Formula	Space group	System	experiment	Functional	Volume per atom [Å³/atom]
CaCuSb	F-43m	-	CaCuSb (P63/mmc): volume = 23.29 Å³/atom (diffraction)	r²SCAN+D4	23
Ca2NiZn2	Ibam	-	-	r2SCAN meta-GGA	24
KLi3O2	Pn-3m	-	-	DFT-LDA	12
Pb2SnSiP4	I-4	-	-	GGA-PBEsol	24
Ti3TaAl2N2	P-3m1	P-3m1 order with 0% unlike pairs	-	PET-OMat-S (machine-learned potential)	13
Ba3TeS2	Immm	-	-	r²SCAN+rVV10	36
Fe2Sb	P4/nmm	-	-	HSE03	17
NbNi12Ga3	P4/mmm	-	-	r2SCAN meta-GGA	11
Hf4ZnGaN2	P-6m2	-	-	r2SCAN meta-GGA	15
BaSrGa2	Amm2	-	-	r2SCAN meta-GGA	34
Cs2KCd2Cl7	I4/mmm	-	-	r²SCAN+rVV10	30
vanadium(III) oxyfluoride	Ama2	-	-	r²SCAN+U	11